Calculated properties

Formula & Symmetry & System & Functional & Remark & Result & expt. \\
\hline
rocksalt lead monoselenide & - & - & GW (G0W0 from PBEsol) & - & calculated smallest direct gap 0.591 eV & smallest direct gap = 0.29 eV (rocksalt, 300 K, direct) \\
trigonal InAl$_2$P$_2$As & P3m1, No. 156 & - & DFT (PBEsol) & - & calculated smallest direct gap 1.067 eV & - \\
B3 zinc monoxide & - & +1% biaxial strain in the (111) plane & DFT-LDA & - & calculated smallest direct gap 0.596 eV & unstrained ZnO (zinc blende, F-43m): band gap = 3.27 eV \\
wurtzite gallium monoarsenide & P6$_3$mc, No. 186 & on the lattice of AlAs & LDA (VWN) & - & calculated smallest direct gap 0.201 eV & unstrained GaAs (sphalerite, F-43m): band gap = 1.43 eV (at Γ) \\
rocksalt strontium monotelluride & Fm$\bar{3}$m, No. 225 & - & DFT-LDA & - & calculated smallest direct gap 2.305 eV & smallest direct gap = 3.6 eV (optical spectroscopy) \\
rocksalt burnt lime & - & at 10 GPa & GW (G0W0 from PBE) & - & calculated smallest direct gap 6.307 eV & CaO (Fm-3m) at ambient pressure: smallest direct gap = 7.08 eV (assigned to Γ though others put the least direct gap at X, at an unstated temperature) \\
B3 beryllium monosulfide & - & - & GW (G0W0 from PBE) & - & calculated smallest direct gap 7.252 eV & - \\
Li3As & Fm-3m & - & GW (G0W0 from PBE) & - & calculated smallest direct gap 3.371 eV & - \\
tetragonal potassium bromoplatinite (K$_2$PtBr$_4$) & P4/mmm, No. 123 & -2% biaxial strain in the (001) plane & HSE06@PBE & - & calculated smallest direct gap 2.780 eV & - \\
zinc-blende ZnSe & F-43m & -0.8% uniaxial strain along [001] & DFT (PBE) & - & calculated smallest direct gap 1.207 eV & unstrained ZnSe (zincblende, F-43m): band gap = 2.67 eV \\
rhombohedral CdSnF$_6$ & R$\bar{3}$, No. 148 & - & GLLB-SC & - & calculated smallest direct gap 7.384 eV & - \\
tetragonal ordered Ga$_{0.5}$Al$_{0.5}$As & P$\bar{4}$m2, No. 115 & on the lattice of GaAlP2 & HSE06@PBE & - & calculated smallest direct gap 1.948 eV & - \\
rhombohedral ordered ZnS$_{0.5}$Te$_{0.5}$ & R3m, No. 160 & - & HSE06@PBE & - & calculated smallest direct gap 1.113 eV & - \\
Tl2NaRhF6 & Fm-3m & - & SCAN & - & calculated smallest direct gap 2.426 eV & - \\
Y2ScInN4 & P4mm & - & HSEsol & - & calculated smallest direct gap 1.391 eV & - \\
SrPbHf2O6 & P4/mmm & - & DFT (PBEsol) & - & calculated smallest direct gap 3.114 eV & - \\
rhombohedral ordered GeS$_{0.5}$Te$_{0.5}$ & R3m, No. 160 & +1% biaxial strain in the (0001) plane, other dimensions held & PBE0@PBE & - & calculated smallest direct gap 1.424 eV & - \\
tetragonal lead(II) titanate (PbTiO$_3$) & P4mm, No. 99 & - & DFT (PBEsol) & - & calculated smallest direct gap 2.222 eV & - \\
CuPt-ordered InAlP2 & R3m & - & DFT (PBE) & - & calculated smallest direct gap 1.648 eV & Al0.5In0.5P (alloy, F-43m): smallest direct gap = 2.61 eV (film, 6e+17 carriers per cm³, p-type cladding layer in laser structure, photoreflectance) \\
rocksalt barium monosulfide & Fm$\bar{3}$m, No. 225 & +1% biaxial strain in the (001) plane & r²SCAN+D3(BJ) & - & calculated smallest direct gap 2.638 eV & unstrained BaS (NaCl type, Fm-3m): smallest direct gap = 3.94 eV (single crystal, 2 K, direct gap at X point) \\
rhombohedral iron tribromide (FeBr$_3$) & R$\bar{3}$, No. 148 & -1.2% biaxial strain in the (0001) plane & HSE03 & - & calculated smallest direct gap 2.058 eV; largest spin moment on one atom 4.027 μB & unstrained FeBr3 (R-3): ordered moment = 4.9 μB (single crystal, for Fe, 4.8 K, single-crystal neutron diffraction) \\
BiInSeTe$_2$ & - & 2D slab & PBE+D3(BJ) & - & calculated smallest direct gap 0.816 eV & - \\
trigonal LiScS$_2$ & P3m1, No. 156 & on the lattice of LiAlS2 & GW (G0W0 from PBE) & - & calculated smallest direct gap 4.183 eV & - \\
GeSiC2 & R3m & -3.6% biaxial strain in the (11-20) plane & DFT (PBEsol) & doubtful: the gap is so narrow that the bands may be crossed or inverted & calculated smallest direct gap 1.797 eV & - \\